We ran r²SCAN with spin–orbit coupling on TiV3 [Cmcm, #63] and found that its total spin magnetisation (μ₀M_spin) is 0.27 T.
When V6AlAs [Pm-3, #200] is calculated with r²SCAN with spin–orbit coupling, the total spin magnetisation (μ₀M_spin) is 0.14 T.
We ran r²SCAN with spin–orbit coupling on VNi14Ge [P4/mmm, #123] and found that its total spin magnetisation (μ₀M_spin) is 0.42 T.
We ran r²SCAN with spin–orbit coupling on Y2FeB [R3m, #160] and found that its total spin magnetisation (μ₀M_spin) is 0.15 T.
We ran r²SCAN with spin–orbit coupling on Cr3N2 [R-3c, #167] and found that its total spin magnetisation (μ₀M_spin) is 0.51 T.
When Mg3Cr2O8 [C2221] is calculated with r²SCAN with spin–orbit coupling, the total spin magnetisation (μ₀M_spin) is 0.16 T.
When FeNi4Pt3 [Immm, #71] is calculated with r²SCAN with spin–orbit coupling, the total spin magnetisation (μ₀M_spin) is 0.88 T.
When Hf3Mn2Rh [P4/mmm, #123] is calculated with r²SCAN with spin–orbit coupling, the total spin magnetisation (μ₀M_spin) is 0.08 T.
When VCrNi14 [P4/mmm] is calculated with r²SCAN with spin–orbit coupling, the total spin magnetisation (μ₀M_spin) is 0.55 T.
When SrFe2Rh3 [P6/mmm, #191] is calculated with r²SCAN with spin–orbit coupling, the total spin magnetisation (μ₀M_spin) is 0.90 T.
When YTa2Fe3 [P4/mmm] is calculated with r²SCAN with spin–orbit coupling, the total spin magnetisation (μ₀M_spin) is 0.14 T.
We ran r²SCAN with spin–orbit coupling on MnRhP [Pnma, #62] and found that its total spin magnetisation (μ₀M_spin) is 0.96 T. In experiments on MnRhP (P-62m), the saturation moment per atom is 1.067 μB (single crystal, 2 K, SQUID magnetometry).
When NbFe4Ir [F-43m, #216] is calculated with r²SCAN with spin–orbit coupling, the total spin magnetisation (μ₀M_spin) is 1.51 T.
When Fe2Co4Zn2C [I4/mmm] is calculated with r²SCAN with spin–orbit coupling, the total spin magnetisation (μ₀M_spin) is 1.19 T.
We ran r²SCAN with spin–orbit coupling on CaLa3N4 [Pm-3m, #221] and found that its total spin magnetisation (μ₀M_spin) is 0.07 T.
When VPd15Bi4 [P4/mmm, #123] is calculated with r²SCAN with spin–orbit coupling, the total spin magnetisation (μ₀M_spin) is 0.08 T.
When Co2MnAl [Fm-3m] is calculated with r²SCAN with spin–orbit coupling, the total spin magnetisation (μ₀M_spin) is 1.06 T. Experimentally, Co2MnAl (Fm-3m) has a saturation magnetisation of 0.988 T (bulk).
When Ti2Fe21B6 [Fm-3m] is calculated with r²SCAN with spin–orbit coupling, the total spin magnetisation (μ₀M_spin) is 1.83 T.
When cobalt(II) phosphide (Co3P2) [P-4m2, #115] is calculated with r²SCAN with spin–orbit coupling, the total spin magnetisation (μ₀M_spin) is 0.06 T.
We ran r²SCAN with spin–orbit coupling on CoNi [Pmma, #51] and found that its total spin magnetisation (μ₀M_spin) is 1.43 T. Experiment gives CoNi (Fm-3m) a saturation moment per atom of 1.2 μB (extrapolated to 0 K and infinite field, magnetic induction).
When Ni2Pt6Ga [C2/m] is calculated with r²SCAN with spin–orbit coupling, the total spin magnetisation (μ₀M_spin) is 0.24 T.
We ran r²SCAN with spin–orbit coupling on Mn3Pd2Pt3 [Cmmm, #65] and found that its total spin magnetisation (μ₀M_spin) is 0.40 T.
We ran r²SCAN with spin–orbit coupling on CrMn3Ir12 [P4/mmm] and found that its total spin magnetisation (μ₀M_spin) is 0.20 T.
When LaCoP [I4_1md, #109] is calculated with r²SCAN with spin–orbit coupling, the total spin magnetisation (μ₀M_spin) is 0.20 T.